Reported measurements

Researchers measured Be (hcp, P63/mmc, 2 atoms per cell, 298 K, average of several determinations, x-ray diffraction) and found that its cell volume V is 16.22 Å³, or 8.11 Å³ per atom.

When Cu2FeSiS4 (Pmn21, Z = 2, polycrystal) is measured, the cell volume V is 292.4 Å³, or 18.28 Å³ per atom.